DFT-r2SCAN gives B<sub>2</sub>PSb (P-4m2, tetragonal) a lowest ω<sub>opt</sub>(Γ) (< 0 if imaginary) of 215.0 cm⁻¹. DFT-r2SCAN predicts that HfTaPd<sub>6</sub> (P6<sub>3</sub>/mmc, hexagonal) has a n(Hf 5d) per atom summed over filled states of 2.8, a centroid of the occupied Hf 5d PDOS (E<sub>F</sub> = 0) of -3.88 eV, a n(Ta 5d) per atom summed over filled states of 3.7, a centroid of the occupied Ta 5d PDOS (E<sub>F</sub> = 0) of -3.45 eV, a n(Pd 4d) per atom summed over filled states of 9.2 and a centroid of the occupied Pd 4d PDOS (E<sub>F</sub> = 0) of -3.87 eV. r2SCAN+U predicts that Na<sub>3</sub>Cr(BO<sub>3</sub>)(PO<sub>4</sub>) (P2<sub>1</sub>/m, monoclinic) has a ⟨q<sub>Bader</sub>⟩(Na) of 0.89 e, a ⟨q<sub>Bader</sub>⟩(Cr) of 1.91 e, a ⟨q<sub>Bader</sub>⟩(B) of 2.39 e, a ⟨q<sub>Bader</sub>⟩(P) of 3.88 e and a ⟨q<sub>Bader</sub>⟩(O) of -1.55 e. DFT-HSE06 gives Cd<sub>2</sub>HgIn<sub>3</sub>Sb<sub>3</sub>S<sub>3</sub> (Cm, monoclinic) an energy relative to the composition-weighted average of CdInSbS and HgInSbS in their R3m forms of -1.589 meV per atom. DFT-PBEsol gives Ca<sub>2</sub>Y<sub>6</sub>SbSe<sub>7</sub> (Fm-3m, cubic) (wavelength: 555, thickness: 200) a yellowness (b*) of -11, a metric chroma (C*) of 11, a flat-surface solar absorptance of 53 %, a T<sub>vis</sub> (daylight, 200 nm thick film) of 2 %, a hyperbolic window width ΔE of 0.00 eV and a reflectivity difference ΔR between polarisations at λ = 555 nm of 0 points. DFT-r2SCAN gives gallium phosphite (P6<sub>3</sub>/m, hexagonal) an electron Fröhlich coupling constant of 2.83, an electron polaron binding energy of 200 meV, a conduction-band polaron mass of 1.5 mₑ, a Fröhlich coupling constant α for holes of 11.1 and an average energy of the polar longitudinal-optic modes of 68 meV. r2SCAN+rVV10 predicts that K<sub>4</sub>(O<sub>2</sub>)Br<sub>3</sub> (C2/c, monoclinic) has an EFG V<sub>zz</sub> (O) of -24.8 ×10²¹ V/m², a η of the EFG at O of 0.86, an absolute value of eQV_zz/h at the oxygen nucleus of 15.3 MHz and a highest O NQR frequency of 4.15 MHz. r2SCAN+rVV10 gives a random alloy of ZnSnSb0.75As1.25 (I-42d) an enthalpy of formation of -0.17 eV per atom. r2SCAN+U gives Ca2NiFeO6 (C2/m) a net magnetic moment μ of 0.40 μ_B/atom. DFT-r2SCAN gives Cu<sub>5</sub>AgZn<sub>6</sub> (Cmmm, orthorhombic) an elastic constant C<sub>11</sub> of 177 GPa, an elastic constant C<sub>12</sub> of 82.5 GPa, an elastic constant C<sub>13</sub> of 127 GPa, an elastic constant C<sub>22</sub> of 176 GPa, an elastic constant C<sub>23</sub> of 124 GPa and an elastic constant C<sub>33</sub> of 132 GPa. DFT-PBEsol gives In<sub>2</sub>Al<sub>4</sub>As<sub>5</sub>P (P3m1, trigonal) an incompressibility of 68 GPa. DFT-r2SCAN gives lanthanum tantalate (P2<sub>1</sub>/c, monoclinic) a modulus of rigidity (G) of 63.2 GPa, a modulus of elasticity of 164 GPa, a Poisson's ratio of 0.30, a theoretical density of 7.54 g/cm³, a bulk modulus of 99.0 GPa and a universal elastic anisotropy index of 6.6. r2SCAN with HSE06 band edges gives hydrogen at an interstitial site in Zn<sub>2</sub>SnSiAs<sub>4</sub> (I-4, tetragonal) (in the growth that favours it most) a defect formation energy at the valence band maximum (q = +1) of 1.05 eV and a defect formation energy at the valence band maximum (q = -1) of 2.64 eV. MVS gives a neutral chromium self-interstitial in CrCdO<sub>6</sub>I (P312, trigonal) (27-atom cell) (remark: not the ground state) a total magnetic moment per cell of 8.996 Bohr magnetons and a largest on-site spin moment of 2.793 Bohr magnetons. r2SCAN+rVV10 predicts that I4/mmm SrO2(001) on F-43m CuCl(100) has a separation work of 0.38 J m⁻², a shortest distance across the interface of 2.33 angstrom and an interface dipole (ID) of -0.52 eV. DFT-HSE06 predicts that MgGeAs<sub>2</sub>(100) (I-42d) on a CdGeAs<sub>2</sub>(100) (I-42d) substrate, coincidence cell 2 (remark: not checked against measurements) has a valence-band edge of the film above that of the substrate of -0.40 eV and a conduction-band edge of the film above that of the substrate of 0.67 eV. r2SCAN with HSE06 band edges gives lithium on the strontium site in Sr<sub>6</sub>TiO<sub>8</sub> (Fm-3m, cubic) a PL FWHM (300 K, electron capture, initial charge 0) of 0.67 eV. r2SCAN+U+rVV10 predicts that MnAsF2 (Pm) has a hull distance of 212 meV per atom and a theoretical density of 3.79 g/cm³. DFT (LDA) predicts that KAgAlF<sub>6</sub> (C2, monoclinic) has a density of states within about 0.2 eV of the Fermi energy of 0.911 states/eV per atom. DFT-r2SCAN gives TaCoRh<sub>2</sub> (P4/mmm, tetragonal) a mean combined spin moment of each Co atom and the polarization it induces of 1.59 Bohr magnetons. DFT-r2SCAN predicts that YAg<sub>2</sub>F<sub>5</sub> (Pnma, orthorhombic) has an electron DOS effective mass of 0.51 mₑ, a 300 K effective density of conduction-band states N<sub>C</sub> of 9.2e+18 per cm³, an energy separation between the two lowest conduction bands of 1.46 eV, a hole mass of 7.2 mₑ, a density-of-states mass m<sub>d</sub>* for holes of 14 mₑ and an effective density of states at the valence band edge at 300 K of 1.2e+21 per cm³. r2SCAN+rVV10 predicts that C<sub>5</sub>H<sub>9</sub>NO<sub>2</sub>PbS (P2<sub>1</sub>, monoclinic) (remark: without LO-TO splitting) has a top zone-centre optical mode of 3352 cm⁻¹. DFT-r2SCAN gives Fe<sub>4</sub>PdPt<sub>5</sub> (P4/mmm, tetragonal) a Fe 3d projected DOS at the Fermi level (states/eV per Fe atom) of 0.79, a Pd 4d projected DOS at the Fermi level (states/eV per Pd atom) of 0.62 and a Pt 5d projected DOS at the Fermi level (states/eV per Pt atom) of 0.31. DFT-r2SCAN predicts that Mg<sub>2</sub>SeS (P3m1, trigonal) (at 300 K) has a 3rd-order/2nd-order force ratio in percent for thermal displacements with classical statistics of 21, a 100 × τ<sub>4ph</sub>⁻¹/τ<sub>total</sub>⁻¹ for heat-carrying modes of 12 and a 100 × κ<sub>C</sub>/(κ<sub>P</sub> + κ<sub>C</sub>) of 0.00. PET-OMat-S (machine-learned potential) predicts that Cd<sub>5</sub>Hg<sub>3</sub>S<sub>8</sub> (P3m1, trigonal) has a lowest ω<sub>opt</sub>(Γ) (< 0 if imaginary) of 16.55 cm⁻¹. DFT-r2SCAN gives VCoB<sub>3</sub> (Cmcm, orthorhombic) an average volume per atom of 7.7 Å^3/atom. When it is measured, the volume is 7.95 Å³/atom (diffraction). r2SCAN+U+rVV10 predicts that Tl4CrI6 (Cccm) has a m<sub>e</sub>* along a of 3.4 mₑ, an electron effective mass along c of 5.1 mₑ and an effective electron mass in the b direction of 12 mₑ. DFT (LDA) gives Mo3SSe5 (P3m1) an enthalpy of formation of -0.55 eV per atom. DD-RSH-CAM gives a vacant oxygen site in monoclinic hafnia (P2<sub>1</sub>/c, monoclinic) (site 4e at 0.43 0.17 0.66) (remark: further charges may be stable) a (+2/+1) charge transition level above the VBM of 4.38 eV, a (+2/+1) charge transition level below the CBM of 2.48 eV, a (+1/0) charge transition level above the VBM of 4.87 eV, a (+1/0) charge transition level below the CBM of 2.00 eV, a (0/-1) charge transition level above the VBM of 6.15 eV and a (0/-1) charge transition level below the CBM of 0.72 eV. r2SCAN+SOC gives Cu2O (I41/amd) a hole-band spin splitting of 0.00 meV, a valence-band spin-splitting strength α<sub>v</sub> of 0.00 eV Å, a spin splitting of the conduction band of 0.00 meV and a coefficient α of the linear-in-k spin splitting in the conduction band of 0.00 eV Å. DFT-r2SCAN predicts that Li2HgSiO4 (I-42m) has an incompressibility of 89 GPa. DFT-r2SCAN predicts that α-Sn (Fd-3m) has an isotropic shear modulus of 25.7 GPa, a tensile modulus (isotropic) of 64.4 GPa, an isotropic Poisson's ratio of 0.250, a C<sub>11</sub> of 66.8 GPa, a C<sub>12</sub> of 31.0 GPa and a C<sub>13</sub> of 31.0 GPa. Experiment gives it a C11 of 69 GPa (cubic, single crystal) and a C12 of 29 GPa (diamond). Experiment gives Sn (I41/amd) a Young's modulus of 55 GPa (polycrystal, rolled) and a Poisson's ratio of 0.33 (293 K, annealed). Experiment gives Sn (tetragonal, I41/amd) a shear modulus of 18.4 GPa.